r²SCAN run on Hf2PdPt3 (P4mm) finished: elastic tensor component C11 = 231 GPa, elastic tensor component C12 = 207 GPa, elastic tensor component C13 = 152 GPa, elastic tensor component C33 = 298 GPa, elastic tensor component C44 = 69.7 GPa, elastic tensor component C66 = 114 GPa
r²SCAN run on Ta5W3 (P4/mmm) finished: average interband contribution to Im(ε) in the 800–2500 nm range = 28
r²SCAN run on ScHfPtCu (F-43m) finished: abs. cross section per particle volume (small sphere in water, 400–700 nm) = 25 μm²/μm³, abs. cross section per particle volume (small sphere in water, 700–1350 nm) = 6.9 μm²/μm³
r²SCAN run on LaPd4CuGa2 (R-3m) finished: interband ε_2 at 3 eV = 9.7, interband ε_2 at 5 eV = 5.7
r²SCAN run on VNi5 (P2/m), (2 0 1) face finished: surface energy γ = 2.3 J m-2
HSE06 run on TlAuSe (Cmcm) finished: enthalpy of formation = -0.3 eV/atom
r²SCAN run on inverse spinel Zn2SnO4 (P4_122), (0 0 1) face, terminated by a half layer of Zn over ZnSnO4 finished: surface energy γ = 1.2 J m-2
r²SCAN+rVV10 run on GdDyS2Cl2 (Pmm2) finished: in-plane m_e* = 6.0 mₑ, density-of-states mass of conduction electrons = 10 mₑ, conduction band effective density of states N_c at 300 K = 8.2e+20 cm⁻³, spacing of the two lowest conduction bands in the spin channel of the CBM = 0.01 eV, hole effective mass = 0.54 mₑ, effective mass of holes within the layers = 0.36 mₑ
GW (G0W0@HSE06) run on 2H-WTe2 (P6_3/mmc), (0001)-plane biaxial strain: +1.6% finished: calculated band gap = 1.1 eV [measured: WTe2 (1T' monolayer, Pmn21): band gap = 0.06 eV (monolayer, film, ARPES)]
r²SCAN run on Y2HfO5 (Cmcm), at T = 300 K finished: cutoff frequency for 50% of the phonon heat transport = 60 cm^-1, cutoff frequency for 90% of the phonon heat transport = 201 cm^-1
r²SCAN+rVV10 run on As2S5 (Fdd2) finished: enthalpy of formation = -0.1 eV/atom [measured: As2S5 (phase not stated): formation enthalpy = -146 kJ/mol, or -0.216 eV/atom (298 K)]
HSEsol run on ZrAuAl (P63/mmc), -1.5% uniaxial strain along [11-20] finished: lowest ω_opt(Γ) (< 0 if imaginary) = -128.4 cm^-1